First-principles data

Formula	Space group	System	Functional	Result	lab value
Ba₂YAlO₅	P2₁/c	(101̄)-oriented surface, terminated by a half layer of Ba, with Ba, O, O, YO₂, Al₂O₂, YO₂, O, O, Ba and 2 Ba beneath	r2SCAN	energy of occupied surface states above the valence band maximum 0.21 eV; tensile surface stress τ averaged over in-plane directions 1.2 N/m	-
SrMg(100) grown on Cu₂ZnSnSe₄(100)	-	-	r²SCAN+rVV10	minimum distance across the interface d_min 2.55 Å; interfacial dipole shift -2.16 eV	-
Y3PS2	Immm	-	r2SCAN	N(E) within ~0.2 eV of EF 0.350 states/eV per atom; polycrystalline shear modulus in the Voigt-Reuss-Hill approximation 60.35 GPa; isotropic Young's modulus in the Voigt–Reuss–Hill (VRH) scheme 149.4 GPa; Poisson's ratio (Voigt–Reuss–Hill average) 0.237; longitudinal sound speed in the polycrystalline material 6.168 km/s; transverse sound velocity vt of the polycrystalline aggregate 3.619 km/s	-
LiMo₂O₄	C2/c	-	r²SCAN+U	density-of-states mass of conduction electrons 13 m0; effective density of states in the conduction band at room temperature 1.1e+21 cm^-3; gap to the next-higher conduction band in the same spin channel 0.00 eV; hole effective mass mh* 4.2 m0; hole density-of-states effective mass 6.7 m0; VB effective density of states at room temperature 4.3e+20 cm^-3	-
La₃Ta₂N₆	I4/mmm	-	PBEsol+SOC	ΔSC 1.1 meV; superconducting gap spread 31 %; London penetration depth λL 98 nm; coherence length ξ 43 nm; renormalized Sommerfeld coefficient γ0(1 + λep) 12 mJ/(K² mol of formula units); N(EF) for both spins 0.26 per eV per atom	-
Ba₃Sc₂O₅F₂	I4/mmm	for T = 300 K	r2SCAN	wavenumber below which vibrational modes carry 50% of the heat current 62 cm^-1; wavenumber below which vibrational modes carry 90% of the heat current 340 cm^-1	-
Li₂Mg₂PdCuSn₂	P4̄m2	-	r2SCAN	Fermi-level DOS projected onto Pd 4d orbitals (per eV per Pd atom) 0.14; Fermi-level DOS projected onto Cu 3d orbitals (per eV per Cu atom) 0.068; Fermi-level DOS projected onto Sn 5s orbitals (per eV per Sn atom) 0.027; Fermi-level DOS projected onto Sn 5p orbitals (per eV per Sn atom) 0.49	-
NaAlSiO₄	I4̄	ordering with I4̄ symmetry, 33% of pairs unlike	SevenNet-l3i5 (machine-learned potential)	volume 14.0 Å³ per atom	NaAlSiO4 (P32): volume = 13.44 Å³/atom (300 K, diffraction)